Calculations on Ni$_3$VTe$_4$ (nickel vanadium telluride) in #215 with r2SCAN meta-GGA yield a bulk modulus of 43 GPa.
Calculations on Bi$_2$Te$_3$ (bismuth telluride) in #44 with PBEsol+D3 yield a volume of 33.4 Å³/atom. When Bi2Te3 (R-3m) is measured, the volume is 33.87 Å³/atom (diffraction).
Calculations on Cl replacing O in Na$_3$SbO$_3$ in #217 (at the chemical potential limit most favorable to the defect) with r2SCAN with HSE06 band edges yield a formation energy with Fermi level at valence band top (charge +1) of 0.28 eV, a formation energy with Fermi level at valence band top (charge 0) of 2.16 eV and a formation energy with Fermi level at valence band top (charge -1) of 5.10 eV.
With optB88-vdW, we obtain for NbSiBi in #129 a lowest optical phonon at the zone centre (negative if imaginary) of 73.73 cm⁻¹.
With r2SCAN+rVV10, we obtain for the (107) surface of BaSr$_3$Bi$_2$O (barium strontium bismuth oxide) in #107 (Bi-terminated, with Ba, Sr, O (out of SrO) and Sr beneath, from the bulk band edges) a surface electron affinity of 2.26 eV.
With r2SCAN meta-GGA, we obtain for the neutral Na vacancy in Na$_3$N (sodium nitride) in #221 (32-site supercell) a density of states within about 0.4 eV of the Fermi level of 0.767 states/eV per atom.
With MEAM (force field), we obtain for the Cr-Ni compound CrNi$_3$ in #194 (remark: not the ground state) a bulk modulus of 187 GPa.
With r2SCAN meta-GGA, we obtain for CuAlTeS in #24 a mean phonon frequency (Cu) of 109 cm-1, a mean phonon frequency (Al) of 300 cm-1, a mean phonon frequency (Te) of 122 cm-1 and a mean phonon frequency (S) of 253 cm-1.
With non-SCC DFTB (tight binding), we obtain for coesite (SiO$_2$) (-0.8% uniaxial strain parallel to [001]) a volume of 11.0 Å³/atom. In the lab, unstrained SiO2 (C2/c) shows a volume of 11.45 Å³/atom (diffraction).
With r2SCAN + spin-orbit coupling, we obtain for hole transport in Ca$_7$H$_{12}$Cl$_2$ in #174 (remark: The holes are so heavy that they may hop rather than move in bands, which the calculation assumes) a highest power factor over relaxation time (300 K) of 14 ×10¹⁰ W/(m K² s), a highest power factor over relaxation time (600 K) of 25 ×10¹⁰ W/(m K² s) and a highest power factor over relaxation time (900 K) of 32 ×10¹⁰ W/(m K² s).
With r2SCAN+U, we obtain for URb$_{2}$Br$_{5}$F in Cm an electrons per atom (filled shells, Br 4p) of 5.4, a band centre from the valence band top (filled shells, Br 4p) of -2.01 eV, an electrons per atom (filled shells, F 2p) of 5.4 and a band centre from the valence band top (filled shells, F 2p) of -5.07 eV.
With r2SCAN with HSE06 band edges, we obtain for N replacing O in YAM (Y$_4$Al$_2$O$_9$) (4e (0.43, 0.24, 0.62)) a transition level above valence band (+3/+2) of 1.10 eV, a transition level below conduction band (+3/+2) of 4.93 eV, a transition level above valence band (0/-1) of 2.41 eV and a transition level below conduction band (0/-1) of 3.63 eV.
Calculations on VTe2 in R3m (at 1 GPa) with r2SCAN+D3(BJ) yield a net moment of 0.34 μB/atom.
With r2SCAN meta-GGA, we obtain for CaAg$_2$F$_8$ (calcium silver fluoride) in #97 (300 K) a frequency below which heat is carried in 100 nm grains (50%) of 46 cm-1 and a frequency below which heat is carried in 100 nm grains (90%) of 171 cm-1.
Calculations on Y$_3$IrO$_6$ (yttrium iridium oxide) in #148 (600 K) with r2SCAN meta-GGA yield a lattice thermal conductivity (a) of 4.6 W/(m K), a lattice thermal conductivity (b) of 4.6 W/(m K) and a lattice thermal conductivity (c) of 3.2 W/(m K).
Calculations on the Ca-Mg compound CaMg$_3$ in #63 with r2SCAN meta-GGA yield a states at the Fermi level per eV per atom of its element (Ca 3d) of 0.81.
With r2SCAN meta-GGA, we obtain for the Na interstitial in non-crystalline La$_2$O$_3$ (averaged over sites, E$_F$ = E$_{VBM}$, μ_Na from bcc Na) (remark: the same calculation in HSE06 failed its lab check; a learned potential made the glass) a formation energy (charge +1) of -2.44 eV and a formation energy (charge 0) of 0.81 eV.
With r2SCAN+rVV10 shifted to the HSE06 gap, we obtain for Cs2CeI6 in Fm-3m a direct absorption at 589 nm of 6.5 per μm and an efficiency of an ideal solar cell 0.5 μm thick by direct absorption of 19.5 %.
With r2SCAN-L, we obtain for cubic BaNbO$_3$ a volume of 13.8 Å³/atom. Experiment gives it a volume of 13.18 Å³/atom (diffraction).
Calculations on InAlPAs in #25 (-1.5% uniaxial strain parallel to [001]) with GW (G0W0@HSE06) yield a computed smallest direct gap of 1.919 eV.
With r2SCAN meta-GGA, we obtain for TiNbGeC in P-6m2 a mean Bader charge (Ti) of 1.54 e, a mean Bader charge (Nb) of 1.33 e, a mean Bader charge (Ge) of -0.94 e and a mean Bader charge (C) of -1.93 e.
With r2SCAN meta-GGA, we obtain for monoclinic Y$_2$MoO$_6$(221) a surface energy of 0.93 J/m2.
With HSE06 hybrid DFT, we obtain for the Ir-Rh-In compound IrRh$_6$In in #123 (-1.5% uniaxial strain parallel to [001]) a density of states within about 0.2 eV of the Fermi level of 0.575 states/eV per atom.
Calculations on Se vacancy in Mg4SnSe6 in Cc (site 4a at 0.12 0.27 0.29) with r2SCAN+rVV10 with HSE06 band edges (remark: further charges may be stable) yield a transition level above valence band (+2/0) of 0.65 eV and a transition level below conduction band (+2/0) of 2.03 eV.
With r2SCAN meta-GGA, we obtain for the Mn-Cu-Zn compound MnCuZn$_2$ in #225 a colour CIELAB (L*) of 78, a colour CIELAB (a*) of 10, a colour CIELAB (b*) of 28 and a colour CIELAB (C*) of 30.
With HSE06 hybrid DFT, we obtain for the (110) surface of Ba3ZrS5 in I4/mcm (ending in half a plane of Ba2S2 over BaS2, from the bulk band edges) a surface ionization energy of 4.91 eV.
With Eliashberg theory (on r2SCAN's linear response, with PBEsol's spin-orbit correction), we obtain for ZrTa$_2$C$_3$ (zirconium tantalum carbide) in #164 (spin-orbit: if heavy) a coherence length without defects in r2SCAN, with any correction for spin-orbit coupling of 103 nm, a spread of the superconducting gap over the Fermi surface in r2SCAN, with any correction for spin-orbit coupling of 21 % and a product of λ and the phonons' mean square energy in r2SCAN, with any correction for spin-orbit coupling of 1240 meV².
Calculations on Ni14IrGe in Amm2 with r2SCAN meta-GGA yield an energy of formation of -0.02 eV/atom.
With r2SCAN meta-GGA, we obtain for YInWO$_6$ (yttrium indium tungsten oxide) in #102 a strongest Raman line of 834 cm-1, a strongest Raman line percent of area of 27, a strongest Raman line efficiency of 190 ×10⁻⁹ per cm per sr, a total Raman efficiency of 710 ×10⁻⁹ per cm per sr and a mean electronic permittivity of 4.68.
Calculations on a cubic NbC(100)/cubic SrHg(100) junction with r2SCAN+rVV10 yield a work of separation of 1.23 J/m², a shortest distance across of 2.76 Å and a contact potential of 0.630 eV.
With r2SCAN meta-GGA, we obtain for the Ti-Ta-Ru compound TiTa$_5$Ru$_6$ in #71 a wavelength (dip in reflectance) of 550 nm and a reflectance (dip in reflectance) of 54 %.
With GFN1-xTB (tight binding), we obtain for SnSi$_{15}$ (tin silicide) in #156 a density of states within about 0.4 eV of the Fermi level of 0.130 states/eV per atom.